{"compound": "GdLaO3", "space_group": "P2/c", "method": "SevenNet-0 (machine-learned potential)", "volume [Å³/atom]": 16}
{"compound": "Rh2YZr2", "space_group": "I4/mmm", "method": "DFT-r2SCAN", "volume [Å³/atom]": 22}
{"compound": "MoPtGa", "space_group": "Cmmm", "system": "+2% uniaxial strain along [100]", "method": "r2SCAN+SOC", "volume [Å³/atom]": 15}
{"compound": "GaInPSb", "space_group": "Cm", "method": "HISS", "volume [Å³/atom]": 26}
{"compound": "Pb3S2Te", "space_group": "Immm", "method": "DFT-PBEsol", "volume [Å³/atom]": 28}
{"compound": "AtBr2Li3", "space_group": "Cc", "method": "r2SCAN+rVV10", "volume [Å³/atom]": 28}
{"compound": "Al3Nb2Ni", "space_group": "P6_3/mmc", "method": "DFT-PBEsol", "volume [Å³/atom]": 15}
{"compound": "F20H7LiN4Sc8", "space_group": "P1", "method": "DFT-r2SCAN", "volume [Å³/atom]": 12}
{"compound": "CaLaPo4Y", "space_group": "Cm", "method": "r2SCAN+rVV10", "volume [Å³/atom]": 38}
{"compound": "MoO3", "space_group": "P63cm", "measured": "MoO3 (Pnma): volume 12.69 Å³/atom (diffraction)", "method": "r2SCAN+U", "volume [Å³/atom]": 15}
{"compound": "Pb5S2SeTe2", "space_group": "I4mm", "system": "at 2 GPa", "method": "vdW-DF-cx", "volume [Å³/atom]": 29}
{"compound": "Fe3InSn2", "space_group": "P6/mmm", "method": "r2SCAN+rVV10", "volume [Å³/atom]": 18}